First-principles data

K(HF)2(AsF6) (C2/m, monoclinic) by r2SCAN meta-GGA -> nearest-neighbour bond length d(H–F) 0.95 Å, nearest-neighbour bond length d(As–F) 1.74 Å, nearest-neighbour bond length d(K–F) 2.75 Å
Cu2SnCl6 (R3, rhombohedral) by r2SCAN+rVV10 -> me* 0.57 m0
CaCuAs2O7 (P21/c) by r2SCAN+U -> oxygen 2p occupation number per atom 5.0, mean energy of the filled oxygen 2p states measured from the valence band edge -2.52 eV
Ni3Pd13 (Amm2, orthorhombic) by r2SCAN meta-GGA -> log-log slope of magnetic moment versus volume 0.32, hydrostatic bulk modulus 179 GPa
SrSn2P2 (R-3m, rhombohedral) by r2SCAN+rVV10 -> formation enthalpy -0.62 eV per atom
Y4NiAl12 (Im-3m, cubic) by r2SCAN meta-GGA -> unscreened Drude plasma energy 3.25 eV, position of the lowest plasmon resonance 15.03 eV, −Re(ε)/Im(ε) at a wavelength of 633 nm 0.00, opaque-surface solar absorptance α_sol 39 %, visible light transmittance of a 10 nm film 17 %, mean imaginary part of the interband dielectric function from 800 to 2500 nm 44
Nd10OSe14 (I4_1/acd, tetragonal) by BLYP -> formation enthalpy -2.00 eV per atom
Nb2VSe4 (C2/m) by r2SCAN meta-GGA -> largest sphere-integrated spin magnetisation 2.12 μB
SrO3 (Aea2, orthorhombic), nitrogen substitutional on oxygen (N_{O}), Wyckoff position 4a at (0, 0, 0.47), chemical potentials set by the host's decomposition phases by r2SCAN with HSE06 band edges -> defect formation energy at the valence band maximum (q = +1) 0.91 eV, defect formation energy at the valence band maximum (q = 0) 2.12 eV, defect formation energy at the valence band maximum (q = -1) 5.18 eV
C10H12AgF3N2O2 (P-1, triclinic) by r2SCAN+rVV10 -> stiffness coefficient c24 0.5 GPa, stiffness coefficient c25 -1.2 GPa, stiffness coefficient c26 -4.6 GPa, stiffness coefficient c34 6.7 GPa, stiffness coefficient c35 -0.6 GPa, stiffness coefficient c36 -7.6 GPa
YFeGa5 (P4/mmm, tetragonal) by r2SCAN with spin–orbit coupling -> magneto-crystalline anisotropy energy density K_MCA -0.32 MJ/m³, magnetic anisotropy ΔE -0.25 meV per magnetic atom
ErBi2O4Cl (P4/mmm, tetragonal), oxygen-on-chlorine antisite defect (O_{Cl}) by r2SCAN with HSE06 band edges -> number of unpaired electrons in the +1 charge state 0.00, number of unpaired electrons in the 0 charge state 1, number of unpaired electrons in the -1 charge state 0.00
ScCu3Al2O6 (P-3m1) by PET-MAD-S 1.6 (machine-learned potential) -> G_VRH 71.84 GPa, aggregate Young's modulus Y (VRH) 188.6 GPa, elastic stiffness constant C11 259.6 GPa, elastic stiffness constant C12 83.81 GPa, elastic stiffness constant C13 92.80 GPa, elastic stiffness constant C33 527.4 GPa
YMoN3 (C2/c, monoclinic), CB electrons by r2SCAN with spin–orbit coupling -> Seebeck coefficient at 900 K and a carrier concentration of 1e+18 cm⁻³ -798 uV/K, Seebeck coefficient at 900 K and a carrier concentration of 1e+19 cm⁻³ -600 uV/K, Seebeck coefficient at 900 K and a carrier concentration of 1e+20 cm⁻³ -402 uV/K, Seebeck coefficient at 900 K and a carrier concentration of 1e+21 cm⁻³ -209 uV/K
Rh7In (Fm-3m, cubic) by r2SCAN meta-GGA -> Rh 4d contribution to N(EF) in states per eV per Rh atom 0.98, In 5s contribution to N(EF) in states per eV per In atom 0.092, In 5p contribution to N(EF) in states per eV per In atom 0.097
AgGaOS (P2_1/c, monoclinic) by r2SCAN, averaged at 300 K, over all directions -> average hole effective mass 1.48 m0
URuGa5 (P4/mmm, tetragonal) by DFT (PBEsol) -> near-Fermi-level density of states (DOS, window half-width ≈ 0.4 eV) 0.840 states/eV per atom, maximum local spin moment 1.631 μB
KLaSrF6 (P3, trigonal) by r2SCAN meta-GGA (remark: doubtful) -> atomic volume 15.2 Å³/atom
CS2 (carbon disulfide) (Pa-3, cubic) by rVV10 (remark: without LO-TO splitting) -> highest phonon wavenumber at q = 0 (without LO–TO splitting) 1497 1/cm; vs experiment: CS2 (Cmce): highest zone-centre phonon 1530 cm⁻¹ (ATR infrared)
Bi2CoMnO6 (C2/c, monoclinic), at T = 300 K by r2SCAN+U -> frequency at 50% cumulative lattice thermal conductivity for 100 nm grains 56 1/cm, frequency at 90% cumulative lattice thermal conductivity for 100 nm grains 242 1/cm
TaW2SnS8, neutral sulfur vacancy (V_{S}) (next to 2 Sn and 1 W) in a sheet, supercell size: 36 atoms by BLYP (remark: doubtful) -> work function Φ 5.20 eV
V2O5 (vanadium pentoxide) (Cmcm, orthorhombic), chlorine substitutional on oxygen (Cl_{O}), Wyckoff site 8f, x = 0, y = 0.04, z = 0.12, chemical potentials fixed by the decomposition phases by r2SCAN+rVV10 with HSE06 band edges -> defect formation energy at the valence band maximum (q = +1) -0.45 eV, defect formation energy at the valence band maximum (q = 0) 2.26 eV, defect formation energy at the valence band maximum (q = -1) 6.89 eV
Cu5S4 (I-42m, tetragonal) by isotropic Eliashberg theory in r2SCAN -> r2SCAN superconducting transition temperature from isotropic Eliashberg theory including any spin-orbit correction 0.0 K
C12H8B2Br2O2 (P21/c) by r2SCAN+rVV10 -> energy above the convex hull 257 meV/atom, cohesive energy of the solid 5.32 eV per atom, ρ 2.13 g cm⁻³
tetragonal lead tellurite, hole-type charge carriers by HSE06 with spin–orbit coupling -> Seebeck coefficient at 900 K and a carrier concentration of 1e+18 cm⁻³ 795 uV/K, Seebeck coefficient at 900 K and a carrier concentration of 1e+19 cm⁻³ 596 uV/K, Seebeck coefficient at 900 K and a carrier concentration of 1e+20 cm⁻³ 398 uV/K, Seebeck coefficient at 900 K and a carrier concentration of 1e+21 cm⁻³ 201 uV/K
Ba2MgSb2 (Ibam) by r2SCAN+rVV10 -> electron density-of-states effective mass 0.51 m0, effective density of states at the conduction band edge at 300 K 9.1e+18 cm⁻³, gap to the next-higher conduction band 0.05 eV, valence-band hole effective mass 0.48 m0, m*_DOS,h 0.56 m0, valence-band effective DOS at 300 K 1e+19 cm⁻³
CoNiPt2 (Pmmm, orthorhombic), superlattice with 1/1 periodicity by DFT-LDA -> near-Fermi-level density of states (DOS, window half-width ≈ 0.4 eV) 1.399 states/eV per atom, spin polarization near the Fermi level -28.53 %, maximum local spin moment 1.795 μB
hexagonal close-packed argon by rVV10 (remark: without LO-TO splitting) -> highest phonon wavenumber at q = 0 (without LO–TO splitting) 90 1/cm
monoclinic hafnium oxide, interstitial silver (Ag_{i}) by r2SCAN with HSE06 band edges (remark: further charges may be stable) -> (2+/3+) level relative to the valence band maximum 1.19 eV, (2+/3+) level's depth below the conduction band minimum 4.50 eV, (+/2+) level relative to the valence band maximum 1.59 eV, (+/2+) level's depth below the conduction band minimum 4.10 eV, (-/+) level relative to the valence band maximum 4.63 eV, (-/+) level's depth below the conduction band minimum 1.05 eV
SnRuSbO6 (P4_2nm, tetragonal), at T = 300 K by r2SCAN meta-GGA -> size of cubic forces relative to harmonic forces in per cent for classical thermal motion 13, Γ_4ph as a percentage of Γ_total for heat-carrying phonons 4, wave-like tunneling share of κL in percent 1
BaSrNi6 (R-3m, rhombohedral), superlattice with 2/2 periodicity by DFT (PBEsol) (remark: doubtful) -> spin polarization near the Fermi level -2.69 %
Ti3Ni2Si3 (Cmcm, orthorhombic) by r2SCAN meta-GGA -> calculated Eg 0.00 eV